DFT results

Formula & Symmetry & Theory & Result & experiment \\
\hline
MoTeSe & P-6m2 & r2SCAN+rVV10 & shear modulus 32.5 GPa; Young's modulus of elasticity 78.6 GPa; Poisson's ratio (μ) 0.21; density 7.28 g cm⁻³; bulk modulus −V(∂P/∂V) 36.5 GPa; universal anisotropy 2.8 & - \\
Sm-type Dy & - & r²SCAN & shear modulus 28.1 GPa; Young's modulus of elasticity 68.7 GPa; Poisson's ratio (μ) 0.22; density 8.45 g cm⁻³; bulk modulus −V(∂P/∂V) 41.2 GPa; universal anisotropy 0.24 & Dy (P63/mmc): bulk modulus 40.327 GPa (298 K, isothermal); Dy (hcp, P63/mmc): shear modulus 25.4 GPa, Poisson's ratio 0.238; Dy (hexagonal, P63/mmc): Young's modulus 63.2 GPa (298 K); Dy (α, hexagonal, P63/mmc): density 8.56 g/cm³ (298 K) \\
Sr3Ag2Ga4 & C2/m & r²SCAN & shear modulus 17.5 GPa; Young's modulus of elasticity 44.7 GPa; Poisson's ratio (μ) 0.28; density 5.50 g cm⁻³; bulk modulus −V(∂P/∂V) 20.5 GPa; universal anisotropy 9.0 & - \\
Nd2IrCu & P21/m & r²SCAN & shear modulus 25 GPa; Young's modulus of elasticity 67 GPa & - \\
brownmillerite Ca2FeAlO5 & - & r2SCAN+U & shear modulus 73.8 GPa; Young's modulus of elasticity 189 GPa; Poisson's ratio (μ) 0.28; density 3.73 g cm⁻³; bulk modulus −V(∂P/∂V) 141 GPa; universal anisotropy 0.08 & Young's modulus 125 GPa, density 3.73 g/cm³ (brownmillerite) \\
AgMn4S8 & F-43m & r²SCAN & shear modulus 23.9 GPa; Young's modulus of elasticity 63.6 GPa; Poisson's ratio (μ) 0.33; density 3.91 g cm⁻³; bulk modulus −V(∂P/∂V) 62.0 GPa; universal anisotropy 0.52 & - \\
ordered GaSe0.5S0.5 & P-3m1 & r2SCAN+D4 & shear modulus 21 GPa; Young's modulus of elasticity 51 GPa & - \\
Zr4FeZn3 & P4/mmm & r²SCAN & shear modulus 41 GPa & - \\
powellite (CaMoO4) & - & r²SCAN & shear modulus 40.8 GPa; Young's modulus of elasticity 105 GPa; Poisson's ratio (μ) 0.29; density 4.27 g cm⁻³; bulk modulus −V(∂P/∂V) 84.1 GPa; universal anisotropy 0.31 & shear modulus 39.9 GPa (powellite, single crystal, 298 K, isotropic average), Young's modulus 103 GPa, Poisson's ratio 0.29, density 4.25 g/cm³, bulk modulus 82 GPa (high-pressure X-ray diffraction) \\
wurtz-stannite Cu2MnSiSe4 & - & r²SCAN & shear modulus 25 GPa; Young's modulus of elasticity 66 GPa & - \\
Ca3Ir4Ga4 & I-43m & r²SCAN & shear modulus 43.6 GPa; Young's modulus of elasticity 117 GPa; Poisson's ratio (μ) 0.34; density 8.77 g cm⁻³; bulk modulus −V(∂P/∂V) 118 GPa; universal anisotropy 0.00 & - \\
Mg3MoN4 & Pmn21 & r2SCAN+rVV10 & shear modulus 58 GPa; Young's modulus of elasticity 152 GPa & - \\